Calculated properties

[r²SCAN+U] NiZrF6 (Fm-3m): volume = 16 Å³/atom
[DFT (PBE)] NdIrAl4Si2 (P4/mmm): volume = 18 Å³/atom
[r2SCAN meta-GGA] La3LuSb2 (P-4m2): volume = 32 Å³/atom
[r²SCAN+rVV10] NaSnI3 (Imm2): volume = 38 Å³/atom
[AM05] zinc blende ZnS (F-43m): volume = 20 Å³/atom [measured: volume 19.78 Å³/atom (diffraction)]
[r²SCAN+rVV10] beta-B2O3 (Cmc21): volume = 7 Å³/atom [measured: B2O3 (P3121): volume 9.05 Å³/atom (diffraction)]
[r2SCAN meta-GGA] TaOsGe (F-43m): volume = 18 Å³/atom
[r²SCAN+rVV10] RhSbAs (P21/c): volume = 20 Å³/atom
[r2SCAN meta-GGA] Na4Mg3Sb2O10 (P-1): volume = 12 Å³/atom
[DFT (PBEsol)] ordered InP0.5As0.5 (P3m1): volume = 27 Å³/atom
[DFT (PBEsol)] NaSn2As3 (Cmc21): volume = 28 Å³/atom
[r2SCAN meta-GGA] PdAs2 (Pa-3): volume = 18 Å³/atom [measured: volume 17.87 Å³/atom (diffraction)]